1. TlRuLa3 (space group P6_3/m): r2SCAN interband ε2 at 0.5 eV 68, interband ε2 at 0.75 eV 60, interband ε2 at 1 eV 47, interband ε2 at 1.25 eV 41, interband ε2 at 1.5 eV 30, interband ε2 at 2 eV 16
2. B-tantala (space group C2/c), yttrium dopant on a tantalum site (YTa): HSE06 (remark: further charges may be stable) E(0/-) - E_VBM 1.10 eV, E_CBM - E(0/-) 3.61 eV, E(-/2-) - E_VBM 1.19 eV, E_CBM - E(-/2-) 3.51 eV
3. Ni4VNb3 (space group I4mm): r2SCAN theoretical density 8.514 g cm⁻³, average nearest-neighbor distance 2.533 Å, lattice parameter along the a axis 4.397 Å, c-axis lattice parameter 11.39 Å, mean Nb–neighbor distance (14 nearest neighbors) 2.838 Å, mean V–neighbor distance (14 nearest neighbors) 2.819 Å
4. AgNaI6 (space group P-1), (001) biaxial strain, ε = -0.75%: LC-ωPBE (remark: doubtful: it relaxed to a cell whose proportions differ from the given one's by over 8%) calculated energy gap 5.42 eV
5. Al4Se3Po2 (space group C2/m): PBEsol softest optical mode frequency at q = 0 (negative if unstable) 23.23 1/cm
6. La4Pd3Sb8 (space group P-4m2): r2SCAN+rVV10 Sb 5s electron count per atom (filled states) 1.6, EF-referenced center of mass of the occupied Sb 5s partial DOS -9.20 eV, Sb 5p electron count per atom (filled states) 3.4, EF-referenced center of mass of the occupied Sb 5p partial DOS -2.52 eV
7. Cu5Ta (space group P4/mmm): r2SCAN shortest Cu–Cu distance 2.48 Å, shortest Ta–Ta distance 2.74 Å
8. GaCdAsS (space group R3m): HSE06 + spin-orbit coupling undoped Seebeck coefficient α at 900 K (scattering rate ∝ DOS) -731 uV/K
9. RbCaCuF6 (space group Imma): HSE06 calculated energy gap 3.59 eV
10. Rh2RuTi3 (space group P4/mmm): r2SCAN Vzz at the Ru nucleus -0.12 ×10²¹ V/m², asymmetry parameter of the electric field gradient at Ru 0.00, Ru quadrupolar coupling magnitude 1.28 MHz, highest nuclear quadrupole resonance frequency of ruthenium 0.385 MHz, Vzz at the Rh nucleus -2.61 ×10²¹ V/m², asymmetry parameter of the electric field gradient at Rh 0.00
11. C20H10F10 (space group P-1): r2SCAN+rVV10 energy above the convex hull 324 meV atom⁻¹, cohesive energy Ec 5.18 eV atom⁻¹, theoretical density 1.81 g cm⁻³
12. Be4HgZnP4 (space group P-4m2), (101) surface: r2SCAN (remark: perhaps lowered by a distortion) specific surface energy 0.51 J m⁻²
13. BaSn2O4H2 (space group P2_1/m), fluorine dopant on an oxygen site (FO), 4f (0.15, 0.5, 0.72), μi fixed by equilibrium with the decomposition products: r2SCAN+rVV10 with HSE06 band edges formation energy in the +1 charge state with the Fermi level at the valence band maximum -0.46 eV
14. GaCaSrGeN (space group P2_1/m), electrons: HSE06 + spin-orbit coupling maximum power factor divided by relaxation time at room temperature 13 ×10¹⁰ W/(m K² s), maximum power factor divided by relaxation time at 600 K 30 ×10¹⁰ W/(m K² s), maximum power factor divided by relaxation time at 900 K 45 ×10¹⁰ W/(m K² s)
15. CuNi9Sc2 (space group P4/mmm): r2SCAN magnetisation μ0M 0.26 T, spin polarization at EF -71 %
16. Bi2In3Ca (space group C2/c): r2SCAN+rVV10 calculated energy gap including spin-orbit interaction 0.00 eV
17. ScOBr (scandium oxybromide) (space group Pmmn): r2SCAN+rVV10 mean atomic volume 20.1 A^3/atom [experiment: volume = 20.36 Å³/atom (293 K, diffraction)]
18. celestine (SrSO4) (space group Pnma): GW (G0W0@r2SCAN) calculated minimum direct energy gap 9.73 eV, renormalisation factor Z at the valence-band maximum 0.81, Z(CBM) 0.87, calculated energy gap including spin-orbit interaction 9.65 eV, calculated spin-orbit-corrected direct band-gap energy 9.73 eV
19. pretulite (scandium orthophosphate), absolute temperature 300 K: r2SCAN phonon thermal conductivity in the a direction inside one 100 nm grain 9.9 W/(m K), intragranular κ_lat along the b axis (grain size 100 nm) 9.9 W/(m K), single-grain lattice thermal conductivity κl (c axis, 100 nm grain) 16 W/(m K)
20. Pd4Ni (space group I4/mmm): r2SCAN (remark: metallic, and in good metals electrons carry most of the heat) ratio of bulk to shear moduli (K/G) 2.79, longitudinal sound velocity vL 4.93 km/s, speed of sound (transverse waves) 2.43 km/s, average speed of sound 2.73 km/s, characteristic Debye temperature Θ 336 K, glass limit of κ_lat 0.93 W/(m K)
21. melt-quenched amorphous Sb0.05Te0.23Se0.72: r2SCAN with HSE06's shift (remark: a learned potential made the glass) refractive index at a wavelength of 1550 nm 3.922
22. CrInLa3S7 (space group P1), absolute temperature 300 K: r2SCAN frequency at 50% cumulative lattice thermal conductivity 29 1/cm, frequency at 90% cumulative lattice thermal conductivity 77 1/cm
23. amorphous Ge14Se50Te36: r2SCAN+rVV10 (remark: a learned potential made the glass; this method failed its lab check; its conductivities tend to be low) thermal conductivity at 100 K from Allen-Feldman theory 0.118 W/(m K), thermal conductivity at 150 K from Allen-Feldman theory 0.123 W/(m K), thermal conductivity at 200 K from Allen-Feldman theory 0.125 W/(m K), thermal conductivity at 250 K from Allen-Feldman theory 0.126 W/(m K), thermal conductivity at 400 K from Allen-Feldman theory 0.127 W/(m K), thermal conductivity at 500 K from Allen-Feldman theory 0.127 W/(m K)
24. murdochite-type Ni6MnO8 (space group Fm-3m), at 300 K: r2SCAN+U lattice thermal conductivity κL 17 W/(m K), κ_lat without phonon-isotope scattering 17 W/(m K), lattice thermal conductivity including grain-boundary scattering (100 nm grains) 7.7 W/(m K), lattice thermal diffusivity (D_lat) 5.0 mm²/s, ρc_v 3.35 MJ/(m³ K), heat-capacity-weighted anharmonic linewidth-to-frequency ratio in percent 1.6
25. ZnS (zinc sulphide) (space group P3m1): r2SCAN elastic modulus c11 130 GPa, elastic modulus c12 60.0 GPa, elastic modulus c13 45.1 GPa, elastic modulus c33 146 GPa, elastic modulus c44 30.8 GPa, elastic modulus c14 0.0 GPa
26. Cu2Bi2YO4S2 (space group I4/mmm): r2SCAN+rVV10 nearest-neighbour Bi–O distance 2.22 Å, nearest-neighbour Cu–S distance 2.34 Å, nearest-neighbour Y–O distance 2.36 Å
27. ordered K0.5Na0.5CdSb (space group P-3m1), strontium dopant on a potassium site (SrK), 1/4 substitution: PBEsol D(E) averaged from about 0.4 eV below to about 0.4 eV above EF 0.156 states/eV per atom
28. Cu0.75Ag1.25ZnSiS4 (space group Pc), random alloy: r2SCAN mean atomic volume 19.7 A^3/atom
29. FeTi4Ge3 (space group I4/mcm): r2SCAN magnetic moment 0.00 μB/atom
30. C14H20FNOS (space group P21): r2SCAN+rVV10 Vzz at the O nucleus 14.3 ×10²¹ V/m², asymmetry parameter of the electric field gradient at O 0.31, O quadrupolar coupling magnitude 8.88 MHz, highest nuclear quadrupole resonance frequency of oxygen 2.61 MHz, Vzz at the N nucleus -11.7 ×10²¹ V/m², asymmetry parameter of the electric field gradient at N 0.07
31. wurtzite AlN (space group P63mc), P on N's site: HSE06 (remark: further charges may be stable) 300 K emission peak width (FWHM) for capture of a CBM electron by the +1 charge state 0.58 eV
32. MoCr2Se4Te2 (space group P3m1), P = 1.5 GPa: r2SCAN+rVV10 (remark: not the ground state; doubtful) mean atomic volume 20.9 A^3/atom